Measured properties

[lab-measured] Ca3CoIrO6 (R-3c, hexagonal axes, 66 atoms per cell, powder, 300 K, X-ray diffraction): unit-cell volume = 801.4 Å³
[lab-measured] Ni2MnGa (Cu2MnAl type, Fm-3m, 16 atoms per cell): unit-cell volume = 201.2 Å³
[lab-measured] PW4O14 (P212121, 76 atoms per cell, diffraction): unit-cell volume = 1030 Å³
[lab-measured] K3Sb (Fm-3m, Z = 4): unit-cell volume = 612 Å³
[lab-measured] Ba3Lu4O9 (R3, hexagonal axes, 48 atoms per cell, diffraction): unit-cell volume = 779.5 Å³
[lab-measured] C7H7IO2 (P21, 34 atoms per cell, 100 K, diffraction): unit-cell volume = 383.9 Å³
[lab-measured] K3NaCr2O8 (P-3m1, 14 atoms per cell, diffraction): unit-cell volume = 223.4 Å³
[lab-measured] ErGe2Ir (Immm, Z = 8, diffraction): unit-cell volume = 589.7 Å³
[lab-measured] NbC (fcc, Fm-3m, Z = 4, pyrolytic deposit): unit-cell volume = 88.72 Å³
[lab-measured] C4H5N2O (P-1, Z = 4, diffraction): unit-cell volume = 464.7 Å³
[lab-measured] FeSe (NiAs type, P63/mmc, 4 atoms per cell, given for 50-53 at% Se): unit-cell volume = 66.22 Å³
[lab-measured] Ti3Al (α2, P63/mmc, Z = 2, polycrystal, phase in two-phase Ti-Al alloy with about 1 at.% Cr and 0.5 at.% O, X-ray diffraction): unit-cell volume = 131.9 Å³
[lab-measured] NaWO3 (Pm-3m, Z = 1, diffraction): unit-cell volume = 57.07 Å³
[lab-measured] NaB11H12C (Pca21, Z = 4, diffraction): unit-cell volume = 950.3 Å³
[lab-measured] Mn5Al8 (R3m, hexagonal axes, Z = 6, powder diffraction): unit-cell volume = 1096 Å³
[lab-measured] LuB12 (UB12 type, Fm-3m, 52 atoms per cell, 78 K): unit-cell volume = 415.3 Å³